Calculated properties

KRaYB2O6 (space group R3m); r2SCAN; electron density of states mass 0.47 m_e; effective density of conduction states at 300 K 8.2e+18 per cm³; distance to the next conduction band 0.92 eV; hole mass 1.8 m_e; hole density of states mass 3.1 m_e; effective density of valence states at 300 K 1.3e+20 per cm³
In2Se3 (space group Cc); r2SCAN+rVV10 and r2SCAN; strongest infrared line 181 cm-1; strongest infrared line's intensity 176 km/mol; total infrared intensity 858 km/mol; highest polar longitudinal frequency 249 cm-1
Ag2CdGeS4 (space group Pmn21); r2SCAN; elastic constant (C44) 12.9 GPa; elastic constant (C55) 14.4 GPa; elastic constant (C66) 13.3 GPa
CuAuF4 (space group P-1), at 300 K; r2SCAN; median speed (heat carriers along the worst direction) 0.85 km/s; median lifetime (heat carriers along the worst direction) 4.9 ps
HgCu2Ra2Tl2O8 (space group I4mm); r2SCAN+U; largest spin moment within a sphere 0.60 μB
SnIn2AgSr (space group I4mm); PBEsol; bulk modulus 51 GPa
Au5Zn (space group P4/mmm); r2SCAN; states at Fermi level with spin-orbit coupling 0.27 per eV per atom
CuAgP2O6 (space group C2/c); r2SCAN; volume 13.0 Å³/atom
Er2S3 (space group P21/m); r2SCAN; bulk modulus 80 GPa
Sn3Si3N8 (space group Pm); PBEsol (remark: doubtful: two programs disagree under PBEsol); energy of formation -0.42 eV/atom
BiSn2In (space group P4/mmm); r2SCAN+rVV10; unscreened plasma energy of free electrons 9.59 eV; least unscreened plasma energy over polarisations 9.48 eV; lowest plasmon 12.88 eV; plasmonic quality −ε1/ε2 at 633 nm 1.4; sunlight absorbed by an opaque piece 14 %; daylight through a 10 nm film 13 %
K5Te3 (space group I4/m); HSE06 + spin-orbit coupling; undoped Seebeck coefficient (600 K) -636 μV/K; undoped Seebeck coefficient (900 K) -431 μV/K
RhInCl6 (space group C2); r2SCAN+rVV10 shifted to the HSE06 gap; refractive index at 589 nm (nearly perpendicular to the ab plane) 2.01; refractive index at 589 nm (at 4° from a) 2.09; refractive index at 589 nm (along b) 2.09
bilayer ruthenate Ru2Ca3O7; r2SCAN; mean phonon frequency 321 cm-1; Debye temperature of the mean phonon frequency 616 K; widest phonon gap 0 cm-1; zero point energy 59.7 meV/atom; isochoric specific heat at 298 K 0.555 J/(g K); vs experiment: Debye temperature = 437 K (calorimetric, from the low-temperature T^3 heat capacity coefficient)
Bi2HgO4 (space group P21/c); r2SCAN+D4; net moment 0.00 μB/atom
BaGe4O9 (space group P321), -0.8% biaxial strain in the (11-20) plane; rigid-ion Morse (force field); volume 13.9 Å³/atom; vs experiment: unstrained BaGe4O9 (P3): volume = 13.17 Å³/atom (diffraction)
MgSr2SbAs (space group Cmc21), at T = 300 K; r2SCAN+rVV10; cubic forces at classical thermal displacements percent of harmonic 18; four phonon percent of heat carrying phonons scattering 5; tunnelling percent of conductivity 3
Ca4SiN4 (space group P-1); r2SCAN; elastic constant (C45) -9.5 GPa; elastic constant (C46) 5.6 GPa; elastic constant (C56) 0.0 GPa
amorphous Se0.49Ge0.28Si0.23; r2SCAN+rVV10 (remark: a learned potential made the glass); density 3.96 g/cm³
Fe2RaSe4 (space group I4/m); r2SCAN+rVV10; mean phonon frequency (Ra) 44 cm-1; mean phonon frequency (Fe) 218 cm-1; mean phonon frequency (Se) 136 cm-1
GaZn2Ag4 (space group Cmmm); r2SCAN; states at the Fermi level per eV per atom of its element (Ag 4d) 0.055; states at the Fermi level per eV per atom of its element (Zn 3d) 0.008; states at the Fermi level per eV per atom of its element (Ga 4s) 0.066; states at the Fermi level per eV per atom of its element (Ga 4p) 0.67
SrHfO3 (101) on Ru (10-10); r2SCAN+rVV10 (remark: an idealized interface; this method failed its lab check); inverse interface capacitance with frozen ions -0.6 m²/F; added equivalent oxide thickness with frozen ions -0.2 Å
Co3BiRb2F12 (space group C2/m); r2SCAN+U shifted to the HSE06 gap; refractive index at long wavelengths 1.60; electronic permittivity 2.57; refractive index at 589 nm 1.71; birefringence at long wavelengths 0.121; birefringence at 589 nm 0.225; onset of direct absorption at 1 per μm 2.17 eV
TaCu3Se2S2 (space group Cmm2), p-type conduction; r2SCAN + spin-orbit coupling; highest power factor over relaxation time (with a coefficient of at least 100 microvolt per K, 300 K) 14 ×10¹⁰ W/(m K² s)